## hafnium titanium telluride HfTi$_2$Te$_6$ [No. 162]
HISS results
calculated band gap: 0.0 eV

## palladium gallium telluride Pd$_9$Ga$_2$Te [No. 123]
DFT-r2SCAN results
calculated band gap: 0.0 eV

## iridium germanide IrGe$_4$ [No. 152], -4.5% isotropic strain within the (0001) plane
DFT-PBEsol results
calculated band gap: 0.0 eV

## hafnium niobium aluminum carbide Hf$_3$NbAl$_2$C$_2$ [No. 156]
optB88-vdW results
calculated band gap: 0.0 eV

## ordered Ge$_{0.5}$Si$_{2.5}$C [No. 160]
DFT-HSE06 results
calculated band gap: 0.0 eV

## C$_{10}$H$_{14}$Cl$_2$N$_2$O$_2$Pd [No. 2]
DFT-HSE06 results
calculated band gap: 4.0 eV

## LuInSn2 [P4/nmm], +4.5% shear strain between [110] and [001]
DFT-HSE06 results
calculated band gap: 0.0 eV

## BLa$_2$Pt$_6$Si [No. 107]
DFT-r2SCAN results
calculated band gap: 0.0 eV

## Hf$_3$Pb intermetallic [No. 223]
HSE03 results
calculated band gap: 0.0 eV

## CsCdTiCl6 [C2]
DFT-HSE06 results
calculated band gap: 2.9 eV

## GeHgSe [No. 11]
DFT-HSE06 results
calculated band gap: 0.0 eV

## 1T-NbTe2 [P-3m1]
r2SCAN+rVV10 results
calculated band gap: 0.0 eV
observed: NbTe2 (C2/m): band gap = 0 eV (a metal, no gap)

## thallium copper tantalum sulfide TlCu$_2$TaS$_4$ [No. 40]
r2SCANh results
calculated band gap: 2.7 eV

## LiAg3I4 [I-42m]
GFN1-xTB (tight binding) results
calculated band gap: 2.9 eV

## strontium calcium bismuth oxide SrCaBi$_2$O$_6$ [No. 146], -2.25% isotropic strain within the (10$\bar{1}$0) plane
DFT-r2SCAN results
calculated band gap: 2.5 eV

## Pd2CuAl3 [P-3m1]
DFT-r2SCAN results
calculated band gap: 0.0 eV

## LiLaW2O8 [P-1]
DFT-HSE06 results
calculated band gap: 5.1 eV

## titanium zirconium molybdenum sulfide Ti$_2$ZrMoS$_8$ [No. 10], -2.25% strain along [100], no Poisson relaxation
PBEsol+DMFT results
calculated band gap: 0.0 eV

## Pd0.75Ir0.25F4 [Fdd2], random alloy
DFT-HSE06 results
calculated band gap: 0.6 eV

## BeMnO$_6$Si$_2$ [No. 15]
DFT-HSE06 results
calculated band gap: 5.1 eV

## PbTm2S4 [Pnma]
DFT-HSE06 results
remark: 4f levels left out
calculated band gap: 3.1 eV

## ordered In$_{0.25}$Ga$_{0.75}$N [No. 160]
DFT-r2SCAN results
calculated band gap: 0.9 eV
observed: In0.25Ga0.75N (alloy, P63mc): band gap = 2.55 eV (film, 105 nm, 295 K, optical transmission)

## silicon sesquitelluride (Si$_2$Te$_3$) [No. 162], [1$\bar{1}$00]–[11$\bar{2}$0] shear strain: +0.75%
OFR2 results
calculated band gap: 0.0 eV
observed: unstrained Si2Te3 (hexagonal, P-31c): band gap = 1.89 eV

## ordered Sr$_{2.5}$Ca$_{0.5}$Bi$_2$ [No. 12]
DFT-HSE06 results
calculated band gap: 0.0 eV